tetragonal VIr by PET-MAD-S 1.6 (machine-learned potential) → mean atomic volume 13.7 A^3/atom; vs experimental value: volume = 13.79 Å³/atom (diffraction)